Task: estimate the r2SCAN+rVV10 result for monoclinic C32H24N2O8Rh2 (space group No. 12).
Answer: electric field gradient (EFG) V_zz at nitrogen nuclei -7.52 ×10²¹ V/m², η_Q(N) 0.37, magnitude of the N quadrupole coupling constant 3.71 MHz, position of the highest-frequency peak in the nitrogen NQR spectrum 3.13 MHz, electric field gradient (EFG) V_zz at rhodium nuclei -15.6 ×10²¹ V/m² and η_Q(Rh) 0.25

Task: estimate the r²SCAN result for LaCoAs (space group I41md) (remark: doubtful: a missing or small moment may come from starting with too little spin, or none).
Answer: formation energy -0.87 eV atom⁻¹

Q: What does r²SCAN give for HfZrIn2 (space group P4/mmm)?
A: The formation energy is -0.35 eV atom⁻¹.

Experimentally, ScS (Fm-3m) has a superconducting temperature of 4.8 K (by specific heat, on a polycrystal).
Q: What does isotropic Eliashberg theory in r2SCAN give for rock-salt ScS (space group Fm-3m)?
A: The isotropic Eliashberg T_c (r2SCAN) is 8.5 K.

Q: What does LAK give for tetragonal Bi3O4Br (space group No. 123)?
A: The optical transition energy (median) is 6.406 eV.

Task: estimate the r2SCAN+rVV10 with HSE06 band edges result for Se vacancy in Zn2TeSe (space group P3m1) (in the growth that favours it most).
Answer: defect formation energy at the valence band maximum (q = +2) 1.04 eV, defect formation energy at the valence band maximum (q = +1) 2.00 eV and defect formation energy at the valence band maximum (q = 0) 2.10 eV

Q: What does r²SCAN give for the orthorhombic HfTi2O (021) surface (space group No. 65) (Ti-terminated, with HfO beneath)?
A: The surface energy σ is 2.12 J/m2.

Task: estimate the r2SCAN+rVV10 result for rhombohedral Rb3LiPa3S8 (space group No. 166).
Answer: distance between the nearest protactinium and sulfur atoms 2.72 Å, distance between the nearest lithium and sulfur atoms 2.82 Å and distance between the nearest rubidium and sulfur atoms 3.28 Å